We ran DFT-PBEsol on the orthorhombic BaVS3(010) surface (film thickness 5.7 Å) and found that its average nearest-neighbor distance ⟨dNN⟩ is 2.415 Å, its film thickness (nucleus to nucleus) is 3.811 Å and its shortest interatomic distance d_min is 2.191 Å. When amorphous B0.8Si0.2O1.6 on SiGe is calculated with dielectric-dependent PBE0 (remark: a learned potential made the glass; this method failed its lab check), the theoretical gate dielectric bandgap is 10.384 eV. When gamma-Ag2WO4 (No. 227) is calculated with HSEsol, the a is 9.279 Å. Measurements on Ag2WO4 (Fd-3m) find a = 9.35 Å (powder). When ZrMoSn2S8 (No. 12) is calculated with r2SCAN+D3(BJ)-ATM+SOC, the ΔEf is -0.8 eV per atom. When La4Pt2O (I4/mmm) is calculated with DFT (r2SCAN), the electric field gradient (EFG) Vzz at oxygen nuclei is 3.19 ×10²¹ V/m², the electric field gradient asymmetry η at the oxygen nucleus is 0.00, the O NQCC (absolute value) is 1.98 MHz and the highest nuclear quadrupole resonance frequency of oxygen is 0.593 MHz. We ran hybrid DFT (HSE06) on Tm3CuO6 (No. 2) (remark: 4f levels left out) and found that its theoretical direct band gap is 2.45 eV. When SrTe2F10 (No. 15) is calculated with r2SCAN+rVV10, the intralayer electron effective mass is 1.1 m_e, the electron DOS effective mass is 2.0 m_e, the Nc at 300 K is 6.9e+19 per cm³, the energy distance from the lowest conduction band to the next is 0.24 eV, the effective hole mass is 2.8 m_e and the in-plane hole effective mass is 3.1 m_e. We ran DFT (r2SCAN) on the (010) surface of ZnBeAlPN4 (P21/c) and found that its VBM depth below vacuum is 5.5 eV. When LiTl2PdF6 (No. 139) is calculated with DFT (r2SCAN), the ΔEf is -2.0 eV per atom. When Tm5Ir4Ge10 (No. 127) is calculated with DFT (r2SCAN), the Tm 5d electron count per atom (filled states) is 2.1, the DOS-weighted average of E − EF over occupied Tm 5d states is -3.16 eV, the Ir 5d electron count per atom (filled states) is 8.1, the DOS-weighted average of E − EF over occupied Ir 5d states is -3.39 eV, the Ge 4s electron count per atom (filled states) is 1.4 and the DOS-weighted average of E − EF over occupied Ge 4s states is -9.13 eV. When YPtSiGe (C2/m) (2 + 2 superlattice) is calculated with DFT-PBEsol, the V/N is 19 Å^3/atom. When LiCa2CuN2 (P42/mnm) is calculated with DFT (r2SCAN), the V/N is 15 Å^3/atom.